Calculated properties

[HSEsol] tetragonal Ag2PtPd in P4/mmm, tetragonal: average DOS within approximately ±0.2 eV of the Fermi level = 0.274 states/eV per atom, average v_F = 11.80 10⁵ m/s
[optB86b-vdW] MnGe in P213: average DOS within approximately ±0.2 eV of the Fermi level = 0.498 states/eV per atom, spin polarization near E_F = -25.02 %, largest single-site spin moment (m_max) = 2.156 μ_B [experiment: ordered moment 1.81 μB (for Mn, in a model of a helix of constant moment, at 1.8 K, by neutron diffraction, on a powder)]
[PBEsol] ZnVF6 in P312: average DOS within approximately ±0.2 eV of the Fermi level = 0.881 states/eV per atom, spin polarization near E_F = 100 %, G_H = 21.25 GPa, Hill Young's modulus E_H = 56.80 GPa, single-crystal elastic constant C11 = 77.74 GPa, single-crystal elastic constant C12 = 41.70 GPa
[HSE06] L12 TaCo3 in Pm-3m, +2.4% biaxial strain in the (111) plane: average DOS within approximately ±0.2 eV of the Fermi level = 0.360 states/eV per atom, average v_F = 4.279 10⁵ m/s, strain energy = 23.71 meV per atom, half-trace of the in-plane stress tensor (compression negative) = 12.97 GPa